Computed values

IGZO [R3m], Na substituting for Zn
functional: DD-RSH-CAM
remark: further charges may be stable
zero-phonon line energy E_ZPL for capture of an electron by the defect with charge 0: 2.52 eV
dFC (electron capture, initial charge state 0): 1.33 eV
average vibrational quantum for electron capture by a centre of charge 0: 47 meV
Huang–Rhys factor S (lower bound, electron capture, q = 0): 28.5
classical electron capture barrier ΔEb (initial charge 0): 0.27 eV
luminescence band maximum for radiative capture of an electron by the defect with charge 0: 1.19 eV

iridium diphosphide [P2₁/c]
functional: r²SCAN
elastic constant C46: -32.1 GPa

BaTeF₆ [P2₁2₁2₁]
functional: r2SCAN+rVV10
mean atomic volume: 14.3 Å^3/atom
expt.: BaTeF6 (Fdd2): volume 16.11 Å³/atom (diffraction)

MgYNi₂Ga₂ [P3̄m1]
functional: HSE
mean atomic volume: 16.8 Å^3/atom

Ga₄PN₂Sb [I4̄]
functional: GGA-PBEsol
mean atomic volume: 16.7 Å^3/atom

Mg0.625Zn0.375S/ZnS interface on Mg0.625Zn0.375S(001)
functional: HSE06 with spin–orbit coupling
barrier height for electrons going from Mg0.625Zn0.375S to ZnS: -0.153 eV
barrier height for holes going from Mg0.625Zn0.375S to ZnS: -0.698 eV
computed band gap of Mg0.625Zn0.375S: 3.982 eV
computed band gap of ZnS: 3.131 eV

Fr₂CuF₆ [I4/mmm]
functional: r²SCAN
modulus of the Cu atomic spin moment with SO coupling: 0.52 Bohr magnetons
total spin magnetization with SOC: 1.00 μB per formula unit

GdInAl₃ [I4mm]
functional: GGA-PBEsol
remark: not the ground state
mass density: 5.548 g/cc
mean distance to the closest neighbouring atom: 2.730 Å
a-axis length: 4.217 Å
unit cell dimension c: 11.89 Å
⟨d⟩ from the In site to its 5 NNs: 2.730 Å

TiMnIr₆ [P4/mmm]
functional: r²SCAN
magnetic moment per atom: 0.00 Bohr magnetons per atom

ThCu₅Sn [Pnma]
functional: r2SCAN+rVV10
shear modulus μ: 53 GPa
Young's modulus (Y): 141 GPa

LiYTe₂ [P4/mmm]
functional: vdW-DF-cx
mean atomic volume: 27.8 Å^3/atom

HfNbMo3 [R3m], on the lattice of TaNbMo3
functional: r²SCAN
density of states within about 0.2 eV of the Fermi energy: 0.667 states/eV per atom
direction-averaged ωp: 6.032 eV
ab-plane unscreened plasma frequency: 6.245 eV
c-axis Drude plasma frequency: 5.582 eV
orientation-averaged ρλ product: 8.463 10⁻¹⁶ Ω m²
ρλ figure of merit for basal-plane transport: 7.566 10⁻¹⁶ Ω m²

SrAl₂C₂ [P3̄m1]
functional: r²SCAN
shear modulus μ: 108 GPa
Young's modulus (Y): 250 GPa
lateral contraction ratio ν: 0.16
mass density: 3.89 g/cc
bulk modulus (K): 122 GPa
elastic anisotropy index Aᵁ: 0.03

Hf₂Zr₂O [P3̄m1]
functional: WC
density of states within about 0.2 eV of the Fermi energy: 0.835 states/eV per atom

Au(111) on VN(110) (rock salt structure)
functional: r2SCAN+rVV10
interfacial work of separation: 2.12 J m⁻²
W_adh (upper limit 2 × metal surface energy): 2.12 J m⁻²
contact angle θ: 43 °
metal–substrate distance: 2.26 Å

In2AlN3 [Cmc21]
functional: Boltzmann equation in r2SCAN+rVV10
r2SCAN Boltzmann-transport lattice thermal conductivity anisotropy (highest/lowest direction) at 300 K: 1.19
lowest principal lattice thermal conductivity at 300 K from the phonon Boltzmann equation with r2SCAN force constants: 45.12 W/(m K)
r2SCAN+vdW average phonon linewidth-to-frequency ratio at 300 K: 0.4 %
orientation-averaged phonon thermal conductivity at 300 K from r²SCAN Boltzmann transport calculations: 49.97 W/(m K)